Computed values

[hybrid DFT (HSE06)] Bi2PtPdLa2 [P3m1, trigonal]: calculated band gap Eg = 0.00 eV
[HSE03] AlScN2 [P-4m2, tetragonal], +2% biaxial strain in the (001) plane: calculated band gap Eg = 3.12 eV
[DFT (r2SCAN)] Al5Ga3O12 [R3, rhombohedral]: calculated band gap Eg = 5.36 eV
[PBE0@PBE] ZnSe [Cmc21, orthorhombic]: calculated band gap Eg = 3.13 eV [measured: ZnSe (F-43m): band gap 2.58 eV (298 K, direct)]
[DFT (r2SCAN)] ZrCu2P2 [P-3m1, trigonal], -1.2% uniaxial strain along [0001]: calculated band gap Eg = 0.00 eV
[DFT (r2SCAN)] Ca6As [R-3m, rhombohedral]: calculated band gap Eg = 0.00 eV
[HSE06@PBE] wurtzite MgSe [P63mc], at 6 GPa: calculated band gap Eg = 4.00 eV [measured: MgSe (zincblende, F-43m) at ambient pressure: band gap 4.0 eV]
[hybrid DFT (HSE06)] PdK2As2 [Cmcm, orthorhombic]: calculated band gap Eg = 1.53 eV
[hybrid DFT (HSE06)] LaBN2 [Cmc21]: calculated band gap Eg = 3.17 eV
[hybrid DFT (HSE06)] In2PBr [P-6m2, hexagonal], on the lattice of In2PCl: calculated band gap Eg = 0.91 eV
[DD-RSH-CAM with spin-orbit coupling] TlOCl [Pmmn, orthorhombic]: calculated band gap Eg = 2.96 eV
[LDA (VWN)] AuCu3-type Pd3Sc: calculated band gap Eg = 0.00 eV
[GW (G₀W₀@LDA)] tetragonal HfO2: calculated band gap Eg = 6.53 eV [measured: HfO2 (monoclinic, P21/c): band gap 5.7 eV]
[GW (G₀W₀@PBE)] RbICl2 [R-3m, rhombohedral], on the lattice of CsICl2: calculated band gap Eg = 4.49 eV
[r2SCAN+rVV10] BiLaTe3 [C2/m, monoclinic]: calculated band gap Eg = 0.89 eV
[hybrid DFT (HSE06)] Li2PdCl6 [C2/m]: calculated band gap Eg = 2.72 eV
[PBE+D3] MgZnGa4O8 [F-43m]: calculated band gap Eg = 2.93 eV [measured: MgZnGa4O8 (alloy, Fd-3m): band gap 4.75 eV (optical absorption)]
[hybrid DFT (HSE06)] SnBi2Tl2S6 [P-31m, trigonal]: calculated band gap Eg = 0.52 eV
[hybrid DFT (HSE06)] SiC [P-6m2, hexagonal], -1% biaxial strain in the (0001) plane: calculated band gap Eg = 2.49 eV [measured: unstrained SiC (phase not stated): band gap 3.3 eV]
[GW (G₀W₀@r2SCAN)] Ag3NbSe4 [P-43m], start: r²SCAN: calculated band gap Eg = 2.47 eV
[hybrid DFT (HSE06)] HgTeS3 [Pnma]: calculated band gap Eg = 0.86 eV
[hybrid DFT (HSE06)] Cd2NF [I41/amd, tetragonal]: calculated band gap Eg = 0.00 eV [measured: Cd2NF (alloy, Fm-3m): optical gap 2.48 eV (298 K, UV-vis diffuse reflectance)]
[GW (G₀W₀@r2SCAN)] SnCaTeO6 [P312, trigonal]: calculated band gap Eg = 5.41 eV
[hybrid DFT (HSE06)] Zr3N4 [R-3m, rhombohedral]: calculated band gap Eg = 1.90 eV [measured: Zr3N4 (phase not stated): band gap 2.2 eV (approximate value)]
[PW91] CoMnLa2Si2 [P-4m2, tetragonal], +1% biaxial strain in the (001) plane: calculated band gap Eg = 0.00 eV
[hybrid DFT (HSE06)] Ca3CTe [Pm-3m, cubic]: calculated band gap Eg = 0.00 eV
[DFT-PBEsol] KOCN [Amm2]: calculated band gap Eg = 4.36 eV
[hybrid DFT (HSE06)] Ta3LuSr2O11 [P21/m, monoclinic]: calculated band gap Eg = 5.55 eV
[DFT-PBE] Li5BrCl4 [Cmc21, orthorhombic]: calculated band gap Eg = 5.43 eV
[r2SCAN+rVV10] NiRaS2 [Cmcm, orthorhombic]: calculated band gap Eg = 0.18 eV
[DFT (r2SCAN)] beta-cristobalite SiO2 [I-42d], -2% uniaxial strain along [001]: calculated band gap Eg = 6.41 eV [measured: unstrained SiO2 (phase not stated): band gap 9.0 eV (indirect)]
[hybrid DFT (HSE06)] Zn2BO4H [P21, monoclinic]: calculated band gap Eg = 5.03 eV [measured: band gap 5.33 eV (powder, 295 K, diffuse reflectance)]